Calculated properties

Compound; Symmetry; Case; measured; Functional; Result
Cs2RbBiF6; Fm-3m; (110) surface, ending in 2 F over Cs2RbBiF2, from the bulk band edges; -; r²SCAN; surface EA 0.42 eV
LiC2HO4·H2O; No. 1; -; -; r²SCAN; "occupation n_1s per H atom 0.4; H 1s-band center vs. VBM (occupied states) -7.10 eV; occupation n_2p per C atom 1.9; C 2p-band center vs. VBM (occupied states) -6.34 eV; occupation n_2p per O atom 4.8; O 2p-band center vs. VBM (occupied states) -3.50 eV"
AuKTe; No. 194; -; volume = 30.36 Å³/atom (diffraction); r²SCAN+rVV10; cell volume per atom 30.4 Å³/atom
wurtzite MgSe; P63mc; -; MgSe (Fm-3m): bulk modulus = 62.8 GPa (powder, energy-dispersive X-ray diffraction under pressure); r²SCAN+rVV10; "dν/dP of the highest-wavenumber mode 7.2 cm-1/GPa; mode Grüneisen parameter γ(ω_max) 1.22; minimum Grüneisen coefficient of vibrational modes with wavenumbers of at least 50 cm-1 -1.6; bulk modulus 51 GPa"
TaTi3C4; No. 65; -; -; r²SCAN; "volume-specific absorption cross-section σ_abs/V of a small sphere in H₂O (400–700 nm) 9.1 μm²/μm³; volume-specific absorption cross-section σ_abs/V of a small sphere in H₂O (700–1350 nm) 9.4 μm²/μm³"
Ag2InAu; No. 99; at the lattice parameters of AuInSn2; -; HSE06; density of states within about 0.2 eV of the Fermi energy 0.310 states/eV per atom
Cu3IrMg4; No. 123; -; -; r²SCAN; "density of states at the Fermi level with spin-orbit coupling 0.37 per eV per atom; atomization energy per atom with SOC 3.26 eV atom⁻¹"
SnRh2K2O6; No. 12; 119Sn Mössbauer spectroscopy; -; r²SCAN; "isomer shift (IS) at the Sn site relative to CaSnO3 or SnO2 0.68 mm/s; quadrupole splitting ΔE_Q of Sn -0.89 mm/s; electric field gradient V_zz at Sn 10.7 ×10²¹ V/m²; η of the EFG at Sn 0.02"
monolayer GaS/Nb2CS2; -; -; -; r²SCAN+rVV10; "W_ad (unrelaxed) 0.265 J/m2; interface distance d 3.37 Å; work function Φ of the contact 5.65 eV; change in E_vac after adding the 2D layer -0.144 eV"
Hf4C2Sb; Cmcm; -; -; r²SCAN; Fermi-level density of states 0.26 per eV per atom
NaAgO; I4/mmm; -; -; r²SCAN; "position of the strongest infrared absorption band 496 1/cm; integrated molar absorption coefficient of the strongest IR band 483 km/mol; total intensity of the IR-active modes 745 km/mol; wavenumber of the highest-lying longitudinal polar phonon 551 1/cm"
BeZnTe2; No. 115; -; -; r²SCAN+rVV10; "first-neighbor distance r(Be–Te) 2.47 Å; first-neighbor distance r(Zn–Te) 2.61 Å"